Calculations on Pt<sub>3</sub>V<sub>2</sub> (Cmmm, no. 65) with r2SCAN+D4 yield a ρ of 15.84 g/cc, an E<sub>compound</sub> − E<sub>competing</sub> phases of 28 meV atom⁻¹ and a N(E<sub>F</sub>) of 0.67 per eV per atom.
With r2SCAN+rVV10, we obtain for Cs<sub>2</sub>GeOSe<sub>2</sub> (C2/m, no. 12) an atomic volume of 33.1 Å3/atom.
Calculations on Ag4Br3Cl (Pm-3m) (on the lattice of Na4Br3Cl) with HSEsol yield a calculated band gap of 1.90 eV.
Calculations on purple plague (AuAl<sub>2</sub>) with r²SCAN yield a λ of 0.345 and a conduction-electron mean free path at 300 K of 18.62 nm.
Calculations on MnCoNiF<sub>6</sub> (P-31c, no. 163) with r2SCAN+U yield a ρ of 4.54 g/cc and an E<sub>compound</sub> − E<sub>competing</sub> phases of 43 meV atom⁻¹.
With r2SCAN+rVV10, we obtain for Rb<sub>3</sub>NO<sub>2</sub>I<sub>2</sub> (P1, no. 1) a ρ of 3.36 g/cc and a cohesive energy per atom of 3.34 eV per atom.
Calculations on scheelite-type erbium niobate with r²SCAN yield an atomic volume of 12.0 Å3/atom.
With B3LYP+D3(BJ), we obtain for ZnMg<sub>2</sub>O<sub>3</sub> (P-3m1, no. 164) a calculated widest DOS gap near the Fermi level E<sub>F</sub> of 5.403 eV and a calculated energy separation between the highest filled and lowest empty states of 5.403 eV.
With r²SCAN, we obtain for Pd<sub>4</sub>LiH<sub>3</sub> (Immm, no. 71) a magnetic moment per atom of 0.00 μB per atom.
With r²SCAN, we obtain for Pb<sub>2</sub>BaRa (Amm2, no. 38) a ρ of 7.42 g/cc, an E<sub>compound</sub> − E<sub>competing</sub> phases of 4 meV atom⁻¹, a cohesive energy per atom of 3.01 eV per atom and a N(E<sub>F</sub>) of 0.28 per eV per atom.
With GGA-PBEsol, we obtain for TlNaO<sub>2</sub> (R-3m, no. 166) (remark: without LO-TO splitting) an ω<sub>max</sub>(Γ) of 422 1/cm.
With r2SCAN+rVV10, we obtain for InCsBr<sub>2</sub> (Amm2, no. 38) a formation enthalpy of -1.37 eV per atom.
With PET-OMAD-S (machine-learned potential), we obtain for CuInTe2 (R3m) (+1.6% biaxial strain in the (0001) plane, other dimensions held) an energy relative to the unstrained structure of 5.073 meV atom⁻¹ and a half-trace of the in-plane stress tensor (compression negative) of 1.648 GPa.
With r2SCAN+rVV10, we obtain for CdFr<sub>4</sub>P<sub>2</sub> (P6<sub>3</sub>/mmc, no. 194) an atomic volume of 47.4 Å3/atom.
With r2SCAN+rVV10, we obtain for BrCl<sub>2</sub> (Cmce, no. 64) a magnetic moment per atom of 0.00 μB per atom.
Calculations on MnBa<sub>3</sub>N<sub>3</sub> (P6<sub>3</sub>/m, no. 176) with PBEsol+DMFT at 600 K yield a share of the density of states projected onto magnetic ions at the poorer gap edge in dynamical mean-field theory (0 if there is no gap or a wide band sets it) of 0.0 %.
Calculations on O'3-sodium nickel oxide with r²SCAN yield a ρ of 4.83 g/cc, an E<sub>compound</sub> − E<sub>competing</sub> phases of -24 meV atom⁻¹ and a cohesive energy per atom of 4.26 eV per atom. As measured, NaNiO2 (C2/m) has a density of 4.72 g/cm³ (monoclinic low-temperature form).
Calculations on Be<sub>3</sub>Ni<sub>2</sub>Sc (P6/mmm, no. 191) with r²SCAN yield an atomic volume of 11.1 Å3/atom.
With LDA, we obtain for K2Te (Fm-3m) (+2% biaxial strain in the (001) plane, other dimensions held) (remark: doubtful) a m<sub>h</sub>* (harmonic average over directions) of 2.285 m_0.
With r²SCAN, we obtain for TlNbO4 (P2/c) a magnetic moment per atom of 0.00 μB per atom.
With PET-OMAD-S (machine-learned potential), we obtain for ZnBe<sub>3</sub>Te<sub>4</sub> (P-43m, no. 215) an atomic volume of 23.6 Å3/atom.
With GGA-PBE, we obtain for IrMgLi<sub>2</sub>Si (R3m, no. 160) a formation enthalpy of -0.46 eV per atom.
With HSE, we obtain for BiMnO3 (R3c) a calculated band gap of 0.00 eV. In experiments on BiMnO3 (monoclinic distorted perovskite, C2/c), the band gap is 0.9 eV (powder, soft X-ray emission and absorption).
With r²SCAN, we obtain for UNiAs2 (P4/nmm) a ρ of 10.14 g/cc, an E<sub>compound</sub> − E<sub>competing</sub> phases of 14 meV atom⁻¹, a cohesive energy per atom of 4.73 eV per atom and a N(E<sub>F</sub>) of 0.58 per eV per atom.